Calculated properties

formula  symmetry  system  experimental value  method  remark  result
lithium yttrium copper phosphide (LiYCu₂P₂)  P3̄m1, #164  -  -  linear response in PBEsol  -  electron-phonon coupling λ 0.14
rubidium titanium fluoride (RbTiF₄)  Cmcm, #63  -  -  r2SCAN  -  magnetic moment 0.00 μB/atom
ε-ZrH₂  I4/mmm, #139  -  -  WC  -  calculated band gap 0.00 eV
intermetallic Lu₃NiGa  C2/m, #12  -  -  r2SCAN  -  density 9.86 g/cm³; energy above competing phases 40 meV/atom; cohesive energy 4.55 eV/atom; states at Fermi level 0.63 per eV per atom
hafnium tungsten nitride (HfWN₂)  P3m1, #156  -  -  PBE  -  formation energy -0.69 eV/atom
BaHBr  P4/nmm, #129  -  -  r²SCAN+rVV10  -  largest Brillouin figure n⁷p²/ρv 210 10⁻⁹ m² s/kg; change of the mean refractive index with pressure 17.09 10⁻³ per GPa; largest stress-optic coefficient 6.91 per TPa; largest acousto-optic figure of merit for longitudinal sound 13.36 10⁻¹⁵ s³/kg
CoSiF₆  C2/m, #12  -  -  r²SCAN+U  -  formation energy -3.03 eV/atom
cubic BaF₂  -  gap: HSE06, wavelength: 220, thickness: 500  electronic permittivity 2.16  r²SCAN with independent particles and HSE06's gap  -  electronic permittivity by independent particles 2.26
sodium strontium nickel oxide (NaSrNi₂O₆)  P6̄m2, #187  -  -  r2SCAN  -  density 4.61 g/cm³; energy above competing phases 117 meV/atom; cohesive energy 4.35 eV/atom; states at Fermi level 0.37 per eV per atom
calcium lead zirconium oxide (CaPbZr₂O₆)  Pmm2, #25  -  -  TPSS  -  calculated smallest direct gap 3.360 eV
lithium palladium hydride (LiPdH)  P4/mmm, #123  -  -  r2SCAN  -  formation energy -0.42 eV/atom
nickel beryllium boride (NiBeB)  Cmcm, #63  -  -  r2SCAN  -  volume 8.0 Å³/atom
RaCa2Bi2  P-3m1  -  -  r²SCAN+rVV10  -  volume 41.7 Å³/atom
Co8O3(PO4)4Cl  P1  -  -  r²SCAN+U  -  density 4.07 g/cm³; energy above competing phases 41 meV/atom
12R-Cs₂NaCrF₆  -  -  volume 16.88 Å³/atom (diffraction)  r2SCAN  -  volume 16.9 Å³/atom
indium gallium aluminum arsenide (InGaAlAs₃)  Pm, #6  (1+1) SL  -  PBEsol  -  hole mass (harmonic mean over directions) 0.078 m_e
CsCl-type NaCl  -  -  NaCl (Fm-3m): cohesive energy 153 kcal/mol; NaCl (rock salt, Fm-3m): density 2.17 g/cm³  r2SCAN  -  density 2.34 g/cm³; energy above competing phases 160 meV/atom; cohesive energy 3.12 eV/atom
magnesium mercury zinc telluride (MgHgZn₃Te₅)  R3m, #160  -  -  PBE+D3  -  hole mass (harmonic mean over directions) 0.197 m_e
yttrium silver selenide (YAgSe₂)  P2₁2₁2₁, #19  -  -  r²SCAN+rVV10  -  volume 24.5 Å³/atom
BiSbS₂I₂  P2₁/m, #11  -  -  r²SCAN+rVV10  -  density 5.87 g/cm³; energy above competing phases 3 meV/atom; cohesive energy 2.84 eV/atom
cadmium scandium selenide (CdSc₂Se₄)  I4̄, #82  -  -  PBEsol  -  elastic constant C33 29.63 GPa; elastic constant C44 11.50 GPa; Poisson's ratio (Hill average) 0.341; longitudinal speed of sound in a polycrystal 2.774 km/s; transverse speed of sound in a polycrystal 1.364 km/s; elastic Debye temperature 149.1 K
intermetallic ZrRu₂Be  Fm3̄m, #225  -  -  LDA  -  formation energy -0.23 eV/atom
Y₂CBr₂  R3̄m, #166  -  -  HSE06  -  calculated band gap 1.58 eV
zirconium silver antimonide (Zr₅AgSb₃)  P6₃/mcm, #193  -  -  r2SCAN  -  density 7.99 g/cm³; energy above competing phases -13 meV/atom; cohesive energy 5.04 eV/atom; states at Fermi level 0.49 per eV per atom
intermetallic Hf₂TaOs₅Ga₂  R3̄m, #166  -  -  r2SCAN  -  volume 15.6 Å³/atom
potassium lithium titanium sulfide (KLi₃TiS₄)  P4̄3m, #215  -  -  r²SCAN+rVV10  -  density 1.74 g/cm³; energy above competing phases 38 meV/atom; cohesive energy 4.08 eV/atom
Sr5Fe2MoO12  R3  -  -  r²SCAN+U  the magnetic order is undecided  magnetic moment 0.40 μB/atom
CaSiN₂  P2₁2₁2₁, #19  -  -  an estimate of Ce³⁺'s light (PBEsol ΔSCF and a learned potential's force constants, scaled to measurement)  -  estimated energy of Ce³⁺'s 5d-4f emission 2.37 eV
intermetallic AlCo₂Ag  P4/mmm, #123  -  -  MACE-MPA-0 (machine-learned potential)  -  shear modulus (Hill average) 55.16 GPa; Young's modulus (Hill average) 145.8 GPa; elastic constant C11 178.4 GPa; elastic constant C12 109.1 GPa; elastic constant C13 124.7 GPa; elastic constant C33 152.1 GPa
intermetallic ScAu₂Ga  Fm3̄m, #225  -  -  r²SCAN+rVV10  -  formation energy -0.63 eV/atom
Cs₂TlPI₆  Fm3̄m, #225  -  -  HSE06  -  calculated band gap 0.97 eV
CuScAsCl  R3m, #160  ultrathin sheet, 1-layer-thick film  -  PBE+D3(BJ)  -  cleavage energy 0.41 J/m2